Task: give the experimental result for Co2CuO4 (cubic, Fd-3m, Z = 8).
Answer: unit cell volume 522.6 Å³, or 9.33 Å³ per atom

Task: give the experimental result for C11H4O3S2 (P21, Z = 2, 173 K, diffraction).
Answer: unit cell volume 488 Å³, or 12.20 Å³ per atom

Task: give the experimental result for NbBi4ClO8 (Pna21, 56 atoms per cell, diffraction).
Answer: unit cell volume 861.7 Å³, or 15.39 Å³ per atom

Task: give the experimental result for Zn4B6O12Se (I-43m, 46 atoms per cell, 300 K, powder X-ray diffraction).
Answer: unit cell volume 453.8 Å³, or 9.87 Å³ per atom

Q: What unit cell volume has been measured for Mn5PbS6O24 (P-3, 108 atoms per cell, diffraction)?
A: 1367 Å³, or 12.66 Å³ per atom.

Q: What unit cell volume has been measured for CeAs (NaCl type, Fm-3m, Z = 4)?
A: 223.9 Å³, or 27.98 Å³ per atom.

Task: give the experimental result for Co9S8 (Fm-3m, Z = 4).
Answer: unit cell volume 978.3 Å³, or 14.39 Å³ per atom

Q: What unit cell volume has been measured for ZnO (wurtzite, P63mc, Z = 2)?
A: 47.6 Å³, or 11.90 Å³ per atom.

Q: What unit cell volume has been measured for Y3Al3NiGe2 (P-62m, 9 atoms per cell, diffraction)?
A: 173.8 Å³, or 19.31 Å³ per atom.

Task: give the experimental result for FeTe (tetragonal, P4/nmm, Z = 2).
Answer: unit cell volume 91.56 Å³, or 22.89 Å³ per atom

Q: What unit cell volume has been measured for Mg(BeP)2 (P-3m1, Z = 1, Guinier X-ray powder diffraction)?
A: 71.79 Å³, or 14.36 Å³ per atom.

Task: give the experimental result for HoNi2B2C (I4/mmm, 12 atoms per cell, 295 K, neutron diffraction).
Answer: unit cell volume 130.3 Å³, or 10.86 Å³ per atom

Q: What unit cell volume has been measured for BaCO3 (Pnma, Z = 4, diffraction)?
A: 303.9 Å³, or 15.19 Å³ per atom.

Q: What unit cell volume has been measured for Ni4Mo (I4/m, 10 atoms per cell)?
A: 116.6 Å³, or 11.66 Å³ per atom.

Q: What unit cell volume has been measured for CsCuO (Cmcm, 12 atoms per cell, diffraction)?
A: 307.2 Å³, or 25.60 Å³ per atom.

Q: What unit cell volume has been measured for C6H8O5 (P2/c, Z = 4, 203 K, diffraction)?
A: 649 Å³, or 8.54 Å³ per atom.

Q: What unit cell volume has been measured for K2MnCl6 (Fm-3m, 36 atoms per cell, diffraction)?
A: 897.1 Å³, or 24.92 Å³ per atom.

Q: What unit cell volume has been measured for DyBRh3 (Pm-3m, Z = 1, diffraction)?
A: 72.41 Å³, or 14.48 Å³ per atom.

Task: give the experimental result for SrCuO2 (P4/mmm, 4 atoms per cell, powder).
Answer: unit cell volume 52.9 Å³, or 13.22 Å³ per atom

Task: give the experimental result for TlTe (body-centred tetragonal, I4/mcm, 32 atoms per cell).
Answer: unit cell volume 1036 Å³, or 32.36 Å³ per atom

Task: give the experimental result for CHO2N4 (Pbca, Z = 8, 153 K, diffraction).
Answer: unit cell volume 701.1 Å³, or 10.95 Å³ per atom

Q: What unit cell volume has been measured for Cs2ZnSn3Se8 (P212121, 56 atoms per cell, 293 K, diffraction)?
A: 1817 Å³, or 32.44 Å³ per atom.

Q: What unit cell volume has been measured for EuB6 (CaB6 type, Pm-3m, Z = 1, 300 K)?
A: 73.35 Å³, or 10.48 Å³ per atom.

Q: What unit cell volume has been measured for Cu2HgSiTe4 (tetragonal, I-42m, 16 atoms per cell)?
A: 439.1 Å³, or 27.44 Å³ per atom.